Calculated properties

Formula  Space group  Case  Theory  Remark  Result  measured
tetragonal RhTlGe  #129  non-spin-polarized  r2SCAN+rVV10  -  computed bandgap 0.00 eV  -
tetragonal LiCu  #123  -  r2SCAN meta-GGA  doubtful: it includes the strain energy of another functional's geometry  ΔE$_{mix}$ vs. Fm$\bar{3}$m Li and Fm$\bar{3}$m Cu 39.73 meV per atom  -
vacancy-ordered double perovskite Cs$_2$PtBr$_6$  -  -  r2SCAN+rVV10  -  computed direct gap E$_g$^dir 1.49 eV  optical gap 1.88 eV (powder)
orthorhombic YbYSc$_2$O$_6$  #26  -  r2SCAN meta-GGA  -  ρ 6.14 g cm⁻³; energy above the convex hull of competing phases 34 meV per atom; E$_{coh}$ 6.86 eV/atom  -
CsPt2O3  R-3m  -  r2SCAN+rVV10  -  computed bandgap 1.10 eV  -
cubic NbH$_3$  #223  -  r2SCAN meta-GGA  -  formation energy 0.03 eV/atom  -
ordered InTe$_{0.5}$Se$_{0.5}$  -  slab model of the (110) surface, ~9 Å slab cut parallel to {100} of the cubic parent structure, with La occupying the outermost In sites  DFT-LDA  -  density of electronic states g(E) within roughly 0.2 eV on either side of the Fermi level 0.332 states/eV per atom  -
hexagonal TiC$_2$  #191  -  DFT (PBEsol)  -  average volume per atom 7.7 Å3/atom  -
tetragonal CsNi$_2$Si$_2$  #139  -  DFT (PBE)  -  ρ 4.49 g cm⁻³; energy above the convex hull of competing phases 250 meV per atom; E$_{coh}$ 4.02 eV/atom; Fermi-level density of states 0.54 per eV per atom  -
CuFeMn2O6  R3  neutral O vacancy (3-fold site), 40-atom cell  r2SCAN meta-GGA  -  total spin magnetic moment of the cell 6 μB; largest local magnetic moment (spin contribution) 3.664 μB  -
cubic CsK$_2$Bi  #225  -  r2SCAN+rVV10  -  formation energy -0.55 eV/atom  -
rhombohedral YBiPoSe$_2$  #160  -  optB86b-vdW  -  exfoliation energy 31.9 meV/Å²  -
rhombohedral Li$_4$AgH$_3$  #166  wavelength: 633, thickness: 10  r2SCAN, for the best-conducting or the mean polarisation  -  lowest plasmon energy for the electric field along the most conductive direction or averaged over directions 2.75 eV; photon energy for an interband contribution of 1 to the imaginary permittivity (light polarized along the best-conducting direction or polarization-averaged) 0.50 eV  -
tetragonal V$_5$Ge$_2$Si  #140  non-spin-polarized  r2SCAN meta-GGA  -  ρ 6.68 g cm⁻³; E$_{coh}$ 4.98 eV/atom; Fermi-level density of states 0.67 per eV per atom  -
MgGeN2  P3m1  -  DFT-LDA  doubtful; without LO-TO splitting  top zone-centre optical mode 836 cm^-1  -
CsCl-type MnZn  -  -  r2SCAN meta-GGA  -  modulus of elasticity in shear 37 GPa; Young modulus 99 GPa  -
MgB2C2  Pnnm  -  r2SCAN, on the structure from HSE06  -  optical relative permittivity at the r²SCAN level 7.70  -
monoclinic CaN  #12  -  r2SCAN+rVV10  -  formation energy -0.91 eV/atom  -
In5N3  P3m1  -  r2SCAN+rVV10  -  charge-current spin polarization P$_j$ (majority spin positive) 0.0 %; rms Fermi velocity 7.55 10⁵ m/s; smallest unscreened plasma frequency for any polarisation direction 1.22 eV; ρλ 31.6 10⁻¹⁶ Ω m²; ρλ along the best axis 21.7 10⁻¹⁶ Ω m²; (ρλ)_max (worst axis) 337.1 10⁻¹⁶ Ω m²  -
triclinic Cu$_4$V$_2$O$_9$  #2  -  r2SCAN meta-GGA  -  ρ 4.18 g cm⁻³; energy above the convex hull of competing phases 93 meV per atom; E$_{coh}$ 4.86 eV/atom  -
orthorhombic CoCu  #59  -  RPBE  -  formation energy 0.13 eV/atom  -
alpha-MgH2  P42/mnm  -  B3LYP  -  computed bandgap 5.47 eV  -
monoclinic NaHS  #11  -  G0W0@r2SCAN, before the exciton  -  computed G₀W₀ quasiparticle gap (excitonic effects neglected) 5.86 eV  -
cubic La$_2$BeCrO$_6$  #225  -  r2SCAN meta-GGA  -  average volume per atom 10.7 Å3/atom  -